Simulation summary

monoclinic HgSr2O2I2 [C2/m, monoclinic] was studied in r²SCAN+rVV10, where its electron mass (at 4° from a) equals 0.40 m_e, its electron mass (at 4° from the normal to the ab plane) equals 0.43 m_e and its electron mass (along b) equals 0.55 m_e.

tetragonal Ga2Pt9Pd [P4/mmm, tetragonal] was studied in DFT-r2SCAN, where its reflectance (450 nm) equals 60 %, its reflectance (550 nm) equals 65 %, its reflectance (633 nm) equals 65 % and its reflectance (650 nm) equals 65 %.

TiN(100)/Ba3As14(001) was studied in r²SCAN+rVV10 (remark: this method failed a lab check: work of separation), where its work of separation equals 0.606 J/m².

hexagonal AlAuTi [P-62m, hexagonal] was studied in DFT-PBEsol, where its formation energy equals -0.5 eV per atom.

Within M08-SO, InGaPAs [Pmm2] (+1.6% biaxial strain in the (001) plane, other dimensions held) is found to have a calculated smallest direct gap of 2.460 eV.

Within DFT-r2SCAN, a (102)-oriented tetragonal Bi2EuO4I surface [P4/mmm, tetragonal] (O-terminated, with O and EuBi2I beneath) is found to have an outer atoms move out from slab middle (O) of -0.30 Å.

Within DFT-r2SCAN, orthorhombic In6Pd6Sr [Immm, orthorhombic] is found to have a field gradient Vzz (Sr) of -2.67 ×10²¹ V/m², a field gradient's asymmetry (Sr) of 0.03, a quadrupole coupling size (Sr) of 19.7 MHz and a highest NQR line (Sr) of 3.28 MHz.

119Sn Mössbauer spectroscopy of rhombohedral SnIn2Au4 [R-3m, rhombohedral] was studied in DFT-r2SCAN, where its isomer shift against CaSnO3 or SnO2 (Sn) equals 2.42 mm/s, its quadrupole splitting (Sn) equals 0.52 mm/s, its field gradient Vzz (Sn) equals -6.27 ×10²¹ V/m² and its field gradient's asymmetry (Sn) equals 0.00.

Within DFT-r2SCAN, monoclinic WLa2O6 [P2_1/c, monoclinic] is found to have a bulk over shear modulus of 1.93, a longitudinal sound speed of 4.11 km/s, a transverse sound speed of 2.27 km/s, a mean sound speed of 2.53 km/s, a Debye temperature of 304 K and a minimum lattice thermal conductivity of 0.78 W/(m K).

Within DFT-r2SCAN, orthorhombic Al2Ga2BaSe7 [Pmn2_1, orthorhombic] (temperature: 300) is found to have a lattice thermal conductivity in its best direction at 300 K by the Boltzmann equation in r2SCAN of 0.95 W/(m K), a mean lattice thermal conductivity with one isotope of each element at 300 K by the Boltzmann equation in r2SCAN of 0.79 W/(m K), a share of the heat-carrying phonons' scattering that is by four-phonon collisions at 300 K by the Boltzmann equation in r2SCAN of 15.0 %, a free path beyond which half of the heat is carried at 300 K by the Boltzmann equation in r2SCAN of 9.0 nm, a lattice thermal conductivity along a at 300 K by the Boltzmann equation in r2SCAN of 0.55 W/(m K) and a lattice thermal conductivity along b at 300 K by the Boltzmann equation in r2SCAN of 0.83 W/(m K).

Within DFT-HSE06, a vacancy on the Ge sublattice (VGe) in monoclinic Zn2GeSiN4 [P2_1, monoclinic] is found to have a transition level above valence band (-1/-3) of 3.24 eV, a transition level below conduction band (-1/-3) of 0.92 eV, a transition level above valence band (-3/-4) of 3.59 eV and a transition level below conduction band (-3/-4) of 0.57 eV.

Within r²SCAN+rVV10, Pm-3m HoRh(110) on R3m NiS(02-21) is found to have a work of separation of 2.90 J/m², a shortest distance across of 2.35 Å and a contact potential of -1.71 eV.

Within DFT-r2SCAN, orthorhombic Mo3Gd2O12 [Pba2, orthorhombic] (at 300 K) is found to have a lattice thermal conductivity within one 100 nm grain (a) of 0.80 W/(m K), a lattice thermal conductivity within one 100 nm grain (b) of 0.79 W/(m K) and a lattice thermal conductivity within one 100 nm grain (c) of 0.71 W/(m K).

Within DFT-r2SCAN, alpha-Cr is found to have an elastic constant C33 of 305 GPa, an elastic constant C44 of 108 GPa and an elastic constant C66 of 108 GPa. In the lab, it shows a C44 of 101 GPa (cubic, single crystal, 298 K, adiabatic).

Within r²SCAN+rVV10, monoclinic CeKI4 [C2/m, monoclinic] is found to have an electron effective mass of 27.00 electron masses.

Within DFT-r2SCAN, orthorhombic Ti2NdLiO6 [Pmc2_1, orthorhombic] (at 600 K) is found to have a lattice thermal conductivity within one 100 nm grain (a) of 2.4 W/(m K), a lattice thermal conductivity within one 100 nm grain (b) of 2.2 W/(m K) and a lattice thermal conductivity within one 100 nm grain (c) of 2.2 W/(m K).

A vacancy on the Cs sublattice (VCs) in tetragonal Na8CsB21O36 [I-4, tetragonal] was studied in r²SCAN with HSE06 band edges (remark: further charges may be stable), where its transition level above valence band (0/-1) equals 2.12 eV and its transition level below conduction band (0/-1) equals 4.43 eV.

Within r²SCAN+rVV10 with HSE06 band edges, Cr(110) deposited on SrO-ended SrTiO3(001) is found to have an electron barrier of 0.32 eV.

tetragonal NiTi [P4/nmm, tetragonal] was studied in DFT-PBEsol, where its volume equals 13 Å³ per atom. In experiments on NiTi (P21/m), the volume is 13.64 Å³/atom (diffraction).

Cd on Ag's site in Ag4CdSi2S7 [Cc] (site 4a at 0.07 0.29 0.36, in the growth that favours it most) was studied in r²SCAN with HSE06 band edges, where its formation energy with Fermi level at valence band top (charge +1) equals -0.61 eV, its formation energy with Fermi level at valence band top (charge 0) equals 1.73 eV and its formation energy with Fermi level at valence band top (charge -1) equals 4.38 eV.

cubic Pt4SrGe12 [Im-3, cubic] was studied in DFT-r2SCAN, where its colour CIELAB (L*) equals 73, its colour CIELAB (a*) equals 2, its colour CIELAB (b*) equals -5 and its colour CIELAB (C*) equals 5.

hexagonal InPdY [P-62m, hexagonal] was studied in DFT-r2SCAN, where its wavelength (dip in reflectance) equals 420 nm and its reflectance (dip in reflectance) equals 42 %.

tetragonal ZnRh3Mg4 [I4/mmm, tetragonal] was studied in DFT-r2SCAN, where its adsorption energy of S by r2SCAN equals -2.204 eV.

tetragonal NiCoTiGe [I-4m2, tetragonal] was studied in DFT-r2SCAN, where its reflectance (450 nm) equals 50 %, its reflectance (550 nm) equals 49 %, its reflectance (633 nm) equals 51 % and its reflectance (650 nm) equals 51 %.

hexagonal Sc2SbTe [P6_3/mmc, hexagonal] was studied in the Boltzmann equation for a metal (r²SCAN, scaled by Ziman's formula, with PBEsol's spin-orbit correction), where its phonon-limited resistivity at 77 K by Ziman's formula in r2SCAN, with any correction for spin-orbit coupling equals 4.93 μΩ cm.

Within DFT-r2SCAN, orthorhombic SnVTi2 [Ama2, orthorhombic] is found to have an electrons per atom (filled shells, Sn 5p) of 3.3 and a band centre from the Fermi level (filled shells, Sn 5p) of -3.24 eV.

Tl4Te2Se5 [Cm] was studied in r²SCAN+rVV10, where its electrons per atom (filled shells, Tl 6s) equals 1.9, its band centre from the valence band top (filled shells, Tl 6s) equals -4.95 eV, its electrons per atom (filled shells, Tl 6p) equals 1.1, its electrons per atom (filled shells, Te 5s) equals 1.8, its band centre from the valence band top (filled shells, Te 5s) equals -11.95 eV and its electrons per atom (filled shells, Te 5p) equals 3.6.

orthorhombic Ba4Te3Se [Pmmm, orthorhombic] was studied in r²SCAN+rVV10, where its rms displacement along one axis at 298 K (Ba) equals 0.112 Å, its rms displacement along one axis at 298 K (Te) equals 0.111 Å and its rms displacement along one axis at 298 K (Se) equals 0.118 Å.

Within DFT-r2SCAN, monoclinic YSrF5 [C2/c, monoclinic] is found to have a shear modulus of 32 GPa and a Young's modulus of 85 GPa.

The (001) surface of CdGa2GeO6 [C2/c] (10.5 Å film) was studied in vdW-DF2, where its surface ionization energy equals 7.4 eV.

the VTe2/monolayer WSe2 junction was studied in r²SCAN+rVV10, where its unrelaxed work of separation equals 0.284 J/m², its spacing equals 3.68 Å, its work function of the contact equals 4.83 eV and its change of vacuum level on adding the sheet equals -0.0310 eV.

trigonal NiKIO6 [P312, trigonal] was studied in r²SCAN shifted to the HSE06 gap, where its onset of direct absorption at 1 per μm equals 3.31 eV, its calculated onset above band gap equals 0.03 eV, its onset of direct absorption at 10 per μm equals 3.50 eV, its direct absorption at 589 nm equals 0.00 per μm and its efficiency of an ideal solar cell 0.5 μm thick by direct absorption equals 2.2 %.